Calculated properties

* AuFeTe4 in C2/m: r2SCAN+rVV10 field gradient Vzz (Fe) 12.2 ×10²¹ V/m², field gradient's asymmetry (Fe) 0.24
* Hf3Mn2Pt in P4/mmm: DFT (r2SCAN) field gradient Vzz (Mn) 1.88 ×10²¹ V/m², field gradient's asymmetry (Mn) 0.00, quadrupole coupling size (Mn) 15.0 MHz, highest NQR line (Mn) 4.49 MHz
* C18H12CuKN2O2 in P-1: r2SCAN+rVV10 field gradient Vzz (K) 2.43 ×10²¹ V/m², field gradient's asymmetry (K) 0.85, quadrupole coupling size (K) 3.54 MHz, highest NQR line (K) 1.97 MHz, field gradient Vzz (Cu) -6.29 ×10²¹ V/m², field gradient's asymmetry (Cu) 0.64
* TlK3Cl4 in I4/mmm: r2SCAN+rVV10 field gradient Vzz (Tl) 2.95 ×10²¹ V/m², field gradient's asymmetry (Tl) 0.00
* ThNbC2 in Pnma: DFT (r2SCAN) field gradient Vzz (Th) -16.0 ×10²¹ V/m², field gradient's asymmetry (Th) 0.00, quadrupole coupling size (Th) 1201 MHz, highest NQR line (Th) 360 MHz, field gradient Vzz (Nb) 6.77 ×10²¹ V/m², field gradient's asymmetry (Nb) 0.83
* MnLaGe2 in Cmcm: DFT (r2SCAN) field gradient Vzz (La) -0.83 ×10²¹ V/m², field gradient's asymmetry (La) 0.56, quadrupole coupling size (La) 4.15 MHz, highest NQR line (La) 0.859 MHz, field gradient Vzz (Mn) 0.39 ×10²¹ V/m², field gradient's asymmetry (Mn) 0.10
* CaMgSi2O6 in C2/c: DFT (r2SCAN) field gradient Vzz (Ca) 2.96 ×10²¹ V/m², field gradient's asymmetry (Ca) 0.26, quadrupole coupling size (Ca) 2.92 MHz, highest NQR line (Ca) 0.621 MHz, field gradient Vzz (Mg) -3.72 ×10²¹ V/m², field gradient's asymmetry (Mg) 0.16; vs experimental value: field gradient asymmetry 0.75 (for Mg, by magic-angle-spinning NMR, on a powder)
* Ca5P3 in P63/mcm: DFT (r2SCAN) field gradient Vzz (P) 1.78 ×10²¹ V/m², field gradient's asymmetry (P) 0.93